DFT results

| Crystal | Space group | Functional | Result | experimental value |
|---|---|---|---|---|
| anti-CdI2-type dititanium oxide (Ti2O) | - | r2SCAN meta-GGA | E_hull 6 meV/atom; cohesive energy of the solid 6.05 eV/atom; N(EF) 0.31 per eV per atom; unenhanced Sommerfeld coefficient γ 2.19 mJ/(mol K²); mass density 5.11 g/cm3 | density = 5 g/cm³ (hexagonal, X-ray density) |
| orthorhombic intermetallic Mg6ZnBi | No. 38 | r2SCAN meta-GGA | E_hull 125 meV/atom; cohesive energy of the solid 1.76 eV/atom; N(EF) 0.40 per eV per atom; unenhanced Sommerfeld coefficient γ 7.60 mJ/(mol K²); mass density 3.91 g/cm3; formation energy per atom including spin-orbit coupling 0.002 eV/atom | - |
| CrRu3Si2 | P4/mmm | r2SCAN meta-GGA | E_hull 97 meV/atom; cohesive energy of the solid 5.75 eV/atom; N(EF) 0.40 per eV per atom; unenhanced Sommerfeld coefficient γ 5.70 mJ/(mol K²); mass density 8.97 g/cm3 | - |
| tetragonal intermetallic Fe5Ni4 | No. 139 | r2SCAN meta-GGA | E_hull 43 meV/atom; cohesive energy of the solid 4.71 eV/atom; N(EF) 0.43 per eV per atom; unenhanced Sommerfeld coefficient γ 9.18 mJ/(mol K²); mass density 8.37 g/cm3 | - |
| monoclinic platinum sulfide Pt5S4 | No. 14 | r2SCAN meta-GGA | E_hull 73 meV/atom; cohesive energy of the solid 4.88 eV/atom; N(EF) 0.32 per eV per atom; unenhanced Sommerfeld coefficient γ 6.84 mJ/(mol K²); mass density 12.08 g/cm3; formation energy per atom including spin-orbit coupling -0.395 eV/atom | - |
| orthorhombic MoRuP | - | r2SCAN meta-GGA | E_hull 0.0 meV/atom; cohesive energy of the solid 5.67 eV/atom; N(EF) 0.41 per eV per atom; unenhanced Sommerfeld coefficient γ 2.88 mJ/(mol K²); mass density 9.36 g/cm3 | - |
| tetragonal intermetallic Hf2TiRh | No. 123 | r2SCAN meta-GGA | E_hull 17 meV/atom; cohesive energy of the solid 6.19 eV/atom; N(EF) 0.44 per eV per atom; unenhanced Sommerfeld coefficient γ 4.12 mJ/(mol K²); mass density 11.43 g/cm3; formation energy per atom including spin-orbit coupling -0.487 eV/atom | - |
| orthorhombic intermetallic LaTi2Sn | No. 63 | r2SCAN meta-GGA | E_hull 59 meV/atom; cohesive energy of the solid 4.57 eV/atom; N(EF) 0.50 per eV per atom; unenhanced Sommerfeld coefficient γ 4.68 mJ/(mol K²); mass density 5.96 g/cm3; formation energy per atom including spin-orbit coupling -0.436 eV/atom | - |
| YMg6Zr | P4/mmm | r2SCAN meta-GGA | E_hull 21 meV/atom; cohesive energy of the solid 2.55 eV/atom; N(EF) 0.24 per eV per atom; unenhanced Sommerfeld coefficient γ 4.56 mJ/(mol K²); mass density 2.86 g/cm3 | - |
| orthorhombic intermetallic PrCo2Ga8 | No. 55 | r2SCAN meta-GGA | E_hull 25 meV/atom; N(EF) 0.31 per eV per atom; unenhanced Sommerfeld coefficient γ 8.0 mJ/(mol K²); mass density 7.68 g/cm3 | - |
| monoclinic intermetallic Sr3Mg7In4 | No. 12 | r2SCAN meta-GGA | E_hull 7 meV/atom; cohesive energy of the solid 2.24 eV/atom; N(EF) 0.45 per eV per atom; unenhanced Sommerfeld coefficient γ 14.8 mJ/(mol K²); mass density 3.80 g/cm3 | - |
| orthorhombic Sr3Ni6As2P4 | No. 71 | r2SCAN meta-GGA | E_hull 50 meV/atom; cohesive energy of the solid 4.33 eV/atom; N(EF) 0.60 per eV per atom; unenhanced Sommerfeld coefficient γ 21.3 mJ/(mol K²); mass density 5.69 g/cm3 | - |
| orthorhombic intermetallic Sc6Mg5Sn | No. 65 | r2SCAN meta-GGA | E_hull 15 meV/atom; cohesive energy of the solid 3.18 eV/atom; N(EF) 0.73 per eV per atom; unenhanced Sommerfeld coefficient γ 20.8 mJ/(mol K²); mass density 3.09 g/cm3; formation energy per atom including spin-orbit coupling -0.182 eV/atom | - |
| hexagonal intermetallic Ba2Mg6In3 | No. 189 | r2SCAN meta-GGA | E_hull 64 meV/atom; cohesive energy of the solid 2.21 eV/atom; N(EF) 0.63 per eV per atom; unenhanced Sommerfeld coefficient γ 16.3 mJ/(mol K²); mass density 3.79 g/cm3 | - |
| tetragonal intermetallic Ba2MgAu4Zn3 | No. 115 | r2SCAN meta-GGA | E_hull 33 meV/atom; cohesive energy of the solid 2.95 eV/atom; N(EF) 0.44 per eV per atom; unenhanced Sommerfeld coefficient γ 10.5 mJ/(mol K²); mass density 9.15 g/cm3; formation energy per atom including spin-orbit coupling -0.565 eV/atom | - |
| orthorhombic intermetallic La6Ir4Ag | No. 63 | r2SCAN meta-GGA | E_hull 45 meV/atom; cohesive energy of the solid 5.66 eV/atom; N(EF) 0.54 per eV per atom; unenhanced Sommerfeld coefficient γ 14.0 mJ/(mol K²); mass density 9.08 g/cm3; formation energy per atom including spin-orbit coupling -0.618 eV/atom | - |
| rhombohedral lanthanum manganese selenide LaMn4Se8 | No. 166 | r²SCAN+rVV10 | E_hull 110 meV/atom; cohesive energy of the solid 4.02 eV/atom; N(EF) 0.52 per eV per atom; unenhanced Sommerfeld coefficient γ 16.0 mJ/(mol K²); mass density 4.98 g/cm3 | - |
| orthorhombic intermetallic V5Ru6Pd | No. 71 | r2SCAN meta-GGA | E_hull 61 meV/atom; cohesive energy of the solid 5.68 eV/atom; N(EF) 0.72 per eV per atom; unenhanced Sommerfeld coefficient γ 20.4 mJ/(mol K²); mass density 9.87 g/cm3 | - |
| tetragonal intermetallic Y3Pd2 | No. 127 | r2SCAN meta-GGA | E_hull 23 meV/atom; cohesive energy of the solid 4.83 eV/atom; N(EF) 0.68 per eV per atom; unenhanced Sommerfeld coefficient γ 8.00 mJ/(mol K²); mass density 6.61 g/cm3 | - |
| ScNb2Al4 | I4/mmm | r2SCAN meta-GGA | E_hull 17 meV/atom; cohesive energy of the solid 4.91 eV/atom; N(EF) 0.36 per eV per atom; unenhanced Sommerfeld coefficient γ 6.02 mJ/(mol K²); mass density 4.51 g/cm3 | - |
| tetragonal strontium copper silicide SrCu2Si2 | No. 139 | r2SCAN meta-GGA | E_hull 16 meV/atom; cohesive energy of the solid 4.16 eV/atom; N(EF) 0.31 per eV per atom; unenhanced Sommerfeld coefficient γ 3.60 mJ/(mol K²); mass density 5.21 g/cm3 | - |
| orthorhombic intermetallic La2Pd3Cu | No. 25 | r2SCAN meta-GGA | E_hull 50 meV/atom; cohesive energy of the solid 4.70 eV/atom; N(EF) 0.43 per eV per atom; unenhanced Sommerfeld coefficient γ 6.06 mJ/(mol K²); mass density 8.28 g/cm3 | - |
| orthorhombic vanadium molybdenum manganese boride V2MoMnB4 | No. 25 | r2SCAN meta-GGA | E_hull 22 meV/atom; cohesive energy of the solid 6.06 eV/atom; N(EF) 0.33 per eV per atom; unenhanced Sommerfeld coefficient γ 6.16 mJ/(mol K²); mass density 6.64 g/cm3 | - |
| Sr3Au2Zn3 | Cmcm | r2SCAN meta-GGA | E_hull 22 meV/atom; cohesive energy of the solid 2.60 eV/atom; N(EF) 0.62 per eV per atom; unenhanced Sommerfeld coefficient γ 11.76 mJ/(mol K²); mass density 6.63 g/cm3; formation energy per atom including spin-orbit coupling -0.524 eV/atom | - |
| hexagonal Nb4GeB2As | No. 187 | r2SCAN meta-GGA | E_hull 63 meV/atom; cohesive energy of the solid 6.29 eV/atom; N(EF) 0.38 per eV per atom; unenhanced Sommerfeld coefficient γ 7.20 mJ/(mol K²); mass density 7.53 g/cm3 | - |
| cubic intermetallic HfCo4In | No. 216 | r2SCAN meta-GGA | E_hull 39 meV/atom; cohesive energy of the solid 4.77 eV/atom; N(EF) 1.40 per eV per atom; unenhanced Sommerfeld coefficient γ 19.74 mJ/(mol K²); mass density 10.62 g/cm3; formation energy per atom including spin-orbit coupling -0.165 eV/atom | - |
| tetragonal intermetallic Hf2Rh | No. 139 | r2SCAN meta-GGA | E_hull 0.0 meV/atom; cohesive energy of the solid 6.70 eV/atom; N(EF) 0.68 per eV per atom; unenhanced Sommerfeld coefficient γ 4.83 mJ/(mol K²); mass density 13.71 g/cm3; formation energy per atom including spin-orbit coupling -0.647 eV/atom | Hf2Rh (Fd-3m): formation enthalpy = -201 kJ/mol; Hf2Rh (Ti2Ni type, Fd-3m): Sommerfeld coefficient = 8.37 mJ/(mol K²) (annealed 2 h at 1300 °C, low-temperature specific heat) |
| tetragonal yttrium nickel gallium silicide YNi2GaSi | No. 129 | r2SCAN meta-GGA | E_hull 0.0 meV/atom; cohesive energy of the solid 4.96 eV/atom; N(EF) 0.60 per eV per atom; unenhanced Sommerfeld coefficient γ 7.15 mJ/(mol K²); mass density 6.61 g/cm3 | - |
| tetragonal barium iridium oxide Ba3IrO7 | No. 127 | r2SCAN meta-GGA | E_hull 112 meV/atom; cohesive energy of the solid 4.97 eV/atom; N(EF) 0.38 per eV per atom; unenhanced Sommerfeld coefficient γ 9.8 mJ/(mol K²); mass density 6.85 g/cm3; formation energy per atom including spin-orbit coupling -1.968 eV/atom | - |
| cubic intermetallic RhPtZnAl | No. 216 | r2SCAN meta-GGA | E_hull 41 meV/atom; cohesive energy of the solid 4.91 eV/atom; N(EF) 0.51 per eV per atom; unenhanced Sommerfeld coefficient γ 4.84 mJ/(mol K²); mass density 11.87 g/cm3; formation energy per atom including spin-orbit coupling -0.847 eV/atom | - |
| orthorhombic lanthanum palladium boride La2Pd8B | No. 38 | r2SCAN meta-GGA | E_hull 22 meV/atom; cohesive energy of the solid 4.92 eV/atom; N(EF) 0.37 per eV per atom; unenhanced Sommerfeld coefficient γ 9.7 mJ/(mol K²); mass density 9.70 g/cm3 | - |
| tetragonal calcium palladium silicide Ca5Pd2Si | No. 140 | r2SCAN meta-GGA | E_hull 31 meV/atom; cohesive energy of the solid 3.47 eV/atom; N(EF) 0.51 per eV per atom; unenhanced Sommerfeld coefficient γ 9.52 mJ/(mol K²); mass density 3.48 g/cm3 | - |